Calculated properties

optB88-vdW predicts that TlGe$_2$Sb in #122 has a N(E) within ~0.2 eV of E$_F$ of 0.129 states/eV per atom. r2SCAN+rVV10 with HSE06 band edges predicts that the orthorhombic thallium fluoroberyllate (011)/tetragonal barium titanate (100) heterojunction has a valence band offset (Tl$_2$BeF$_4$ relative to BaTiO$_3$) of -0.439 eV and a conduction band offset (Tl$_2$BeF$_4$ relative to BaTiO$_3$) of 1.34 eV. Measurements on SrAuSi3 (I4mm) find a Debye temperature of 410 K (polycrystal, calorimetric, low-temperature specific heat). revPBE+D3 predicts that SrAuSi$_3$ in #107 has a P-wave velocity of 4.88 km s⁻¹, a transverse sound speed c$_T$ of 2.66 km s⁻¹ and a T$_{Debye}$ of 332 K. r2SCAN gives ordered NiSb$_{1.5}$As$_{0.5}$ in #6 an interband imaginary permittivity ε″ at 3 eV of 20 and an interband imaginary permittivity ε″ at 5 eV of 6.9. r2SCAN shifted to the HSE06 gap predicts that ordered Ba$_{0.8}$Ca$_{0.2}$ZrO$_3$ in #123 has a refractive index in the long-wavelength limit of 2.02, a high-frequency dielectric constant of 4.09, an index of refraction at 589 nm of 2.06, an optical birefringence (λ → ∞) of 0.001, a birefringence Δn at 589 nm of 0.001 and an Abbe value of 36. r2SCAN predicts that BaPd$_5$Sb$_3$ in #63 has a number of 5p electrons per barium atom in filled states of 6.0, a mean energy of the filled barium 5p states measured from the Fermi level of -13.99 eV, a number of 4d electrons per palladium atom in filled states of 9.4, a mean energy of the filled palladium 4d states measured from the Fermi level of -3.20 eV, a number of 5s electrons per antimony atom in filled states of 1.6 and a mean energy of the filled antimony 5s states measured from the Fermi level of -10.02 eV. r2SCAN with HSE06 band edges gives the H interstitial in Sc(TeO$_3$)F in #52 (in the growth that favours it most) a formation energy in the +1 charge state with the Fermi level at the valence band maximum of -1.46 eV, a formation energy in the 0 charge state with the Fermi level at the valence band maximum of 1.73 eV and a formation energy in the -1 charge state with the Fermi level at the valence band maximum of 4.95 eV. r2SCAN+rVV10 with HSE06 band edges gives gold(001) on top of strontium hafnate (001) a barrier height Φ$_{Bn}$ of 2.79 eV.